PbSnS2 (R-3m), +1.5% biaxial strain in the (0001) plane
functional: MS1
calculated energy band gap: 0.0 eV
measured: unstrained PbSnS2 (Pnma): optical gap = 1.05 eV

Mg<sub>2</sub>CdZn<sub>3</sub>Te<sub>6</sub> (P3m1, trigonal)
functional: HSE06 hybrid DFT
calculated energy band gap: 2.1 eV

Ga2GeTe (I-42d)
functional: r2SCAN+rVV10
calculated energy band gap: 0.8 eV

PtCu5 (C2/m)
functional: optPBE-vdW
calculated energy band gap: 0.0 eV

Y<sub>2</sub>LuAlO (P4/mmm, tetragonal), P = 10 GPa
functional: r2SCAN meta-GGA
calculated energy band gap: 0.0 eV

Cu2TiSe3 (C2/m)
functional: HSE06 hybrid DFT
calculated energy band gap: 0.8 eV

La4Y5Sc2 (C2/m)
functional: r2SCAN meta-GGA
calculated energy band gap: 0.0 eV

Tl<sub>3</sub>Ce<sub>3</sub>InS<sub>8</sub> (R-3m, rhombohedral)
functional: HSE06 hybrid DFT
calculated energy band gap: 1.0 eV

Sn<sub>2</sub>P<sub>2</sub>Te<sub>5</sub> (P-3m1, trigonal)
functional: B3LYP
remark: doubtful
calculated energy band gap: 0.5 eV

C<sub>19</sub>H<sub>12</sub>O<sub>2</sub>S<sub>2</sub> (C2/c, monoclinic)
functional: r2SCAN+rVV10
calculated energy band gap: 2.7 eV

Sn6SiO8 (F-43m), +1.12% shear strain between [110] and [001]
functional: HSE06 hybrid DFT
calculated energy band gap: 2.4 eV

C<sub>12</sub>H<sub>16</sub>CdN<sub>2</sub>S<sub>8</sub> (C2/m, monoclinic), (010) biaxial strain, ε = +1.6%
functional: DFT-LDA
calculated energy band gap: 1.3 eV

MgCd<sub>2</sub>Hf<sub>3</sub>N<sub>6</sub> (P31m, trigonal)
functional: HSE06 hybrid DFT
calculated energy band gap: 2.9 eV

TaCaNO2 (I4/mcm)
functional: DFT (PBEsol)
calculated energy band gap: 1.1 eV
measured: TaCaNO2 (orthorhombic perovskite, Pnma): band gap = 2.4 eV (powder, diffuse reflectance)

CuHg<sub>8</sub>Cd<sub>3</sub>Te<sub>12</sub> (P1, triclinic)
functional: r2SCAN+rVV10
calculated energy band gap: 0.0 eV

Ru<sub>4</sub>PtNi (Cm, monoclinic), Cm chemical order, 38% hetero-pairs
functional: HSE06 hybrid DFT
calculated energy band gap: 0.0 eV

MnSc<sub>3</sub>Se<sub>6</sub> (R3, rhombohedral)
functional: HSE06 hybrid DFT
calculated energy band gap: 0.0 eV

platinum ditelluride (PtTe<sub>2</sub>) (Fd-3m, cubic)
functional: HSE12
calculated energy band gap: 0.4 eV
measured: PtTe2 (1T monolayer, P-3m1): band gap = 0.51 eV (monolayer, film, scanning tunneling spectroscopy)

(NO)(SO<sub>3</sub>F) (P1, triclinic)
functional: HSE06 hybrid DFT
calculated energy band gap: 3.4 eV

NiH<sub>2</sub>F<sub>6</sub> (C2/c, monoclinic)
functional: HSE06 hybrid DFT
calculated energy band gap: 5.0 eV

silica (SiO<sub>2</sub>) (P6<sub>3</sub>22, hexagonal), -2.4% [11-20] uniaxial strain
functional: HSE06 hybrid DFT
calculated energy band gap: 7.4 eV
measured: unstrained SiO2 (quartz, P3121): band gap = 9.0 eV (approximate)

Zr<sub>2</sub>P<sub>2</sub>O (C2/m, monoclinic), (100) biaxial strain, ε = -1%
functional: HSE06 hybrid DFT
calculated energy band gap: 0.0 eV

Ag<sub>5</sub>TeO<sub>4</sub> (C2/m, monoclinic)
functional: r2SCAN meta-GGA
calculated energy band gap: 0.0 eV

MnNi5As (P4/mmm)
functional: r2SCAN meta-GGA
calculated energy band gap: 0.0 eV